Formula	Space group	System	experimental value	Method	Remark	Result
Br2Cl2K2Pd	C2, No. 5	-	-	an optimally tuned hybrid with spin-orbit coupling	-	calculated energy band gap 4.99 eV
CaPtP	P-6m2	-	-	r²SCAN+rVV10, from the optical spectrum	-	Drude plasma frequency 5.48 eV
Cs3NbSn5	Cmcm, No. 63	-	-	r²SCAN	-	calculated energy band gap 0.00 eV
Mg2P2Pb	P-3m1, No. 164	-	-	r²SCAN+rVV10	without LO-TO splitting	highest Γ-point phonon frequency 321 cm⁻¹
LaNdO3	P3m1, No. 156	(0001)-plane biaxial strain: -1%	-	GGA-PBE	-	atomic volume 15.8 Å³/atom
diarsenic trioxide (As2O3)	Fdd2, No. 43	gap: HSE06, wavelength: 589, thickness: 500	As2O3 (claudetite, P21/c): size of the birefringence = 0.14 (greatest minus least index); As2O3 (cubic (arsenolite), Fd-3m): refractive index = 1.755 (single crystal, at 589 nm)	r²SCAN+rVV10 with independent particles and HSE06's gap, at long wavelengths	-	n(0) (IPA) 1.89; Δn(ω→0) in the IPA 0.124
BP:Si (N_Si = 10^18 cm⁻³, T_growth = 1100 °C, anion share = 0.7)	-	-	-	r²SCAN	-	log10 of the hole concentration in cm⁻³ 17.73; acceptor level EA 0.0762 eV; supersaturation of the dopant 0.0514 eV
B4Co2Mo	Immm, No. 71	-	Young's modulus = 420 GPa (nanoindentation)	r²SCAN	-	G-modulus 198 GPa; tensile modulus 494 GPa
gadolinium oxide bromide (GdOBr)	Pmmn, No. 59	-	-	GGA-PBE	-	atomic volume 27.9 Å³/atom
Sc2Si2Zn	P4/mbm, No. 127	-	-	GGA-PBE	-	formation energy -0.68 eV atom⁻¹
dipotassium disilicate (K2Si2O5)	R32, No. 155	gap: G0W0	-	G₀W₀@r²SCAN	-	calculated minimum direct G0W0 band gap without excitonic effects 7.78 eV
calcium fluorotitanate (CaTiF6)	Fm-3m, No. 225	-	CaTiF6 (R-3m): volume = 16.99 Å³/atom (diffraction)	r²SCAN+U	-	atomic volume 17.5 Å³/atom
CaGa2Zn2	I4/mmm, No. 139	-	-	GGA-PBEsol	-	ρ(300 K) 10.4 μΩ-cm
Pt5PbGe	P4/mmm	-	-	r²SCAN	-	degree of current spin polarization (negative when minority-spin dominated) 0.0 %
ThTe4	I4/mmm	-	-	rev-vdW-DF2	-	atomic volume 31.9 Å³/atom
AlB2-type zirconium boride	-	(11-20) slab, t_film = 7.8 Å	-	DFT-LDA	-	average nearest-neighbor distance 1.984 Å; slab thickness between the outermost nuclei 6.397 Å; minimum atomic pair distance r_min 1.702 Å
AsF7OW	P1, No. 1	-	-	r²SCAN+D4	-	ρ 4.53 g/cc; energy above the convex hull of competing phases 17 meV/atom
Br4CuGa	P-42c, No. 112	-	-	r²SCAN	-	net magnetization 0.00 μ_B/atom
Ga2La	P6/mmm, No. 191	-	-	r²SCAN	-	in-plane ρλ product 16.71 10⁻¹⁶ Ω m²; ρλ figure of merit for c-axis transport 24.64 10⁻¹⁶ Ω m²
WMoSTe3	Pmc21	sheet, 1 layer	-	vdW-DF-C09	doubtful: it includes the strain energy of another functional's geometry	formation energy -0.22 eV atom⁻¹
C3S2U5	R-3m, No. 166	-	-	r²SCAN	-	atomic volume 18.0 Å³/atom
Li4AgH3	R-3m	-	-	vdW-DF3-opt2	-	formation energy -0.39 eV atom⁻¹
Tl2SiF6	Fm-3m	-	-	HSE	-	calculated minimum vertical gap between the valence and conduction bands 6.12 eV
TaV3H4	C2/m	-	-	r²SCAN	-	frequency shift per unit pressure of the highest Gamma-point phonon 10.46 cm⁻¹ per GPa; Gruneisen parameter of the highest-frequency Gamma-point phonon 1.27; pressure derivative of the highest Raman-active phonon frequency 10.46 cm⁻¹ per GPa; lowest mode Grüneisen parameter among Γ-point phonons above 50 cm⁻¹ 0.31; bulk modulus under hydrostatic pressure 194 GPa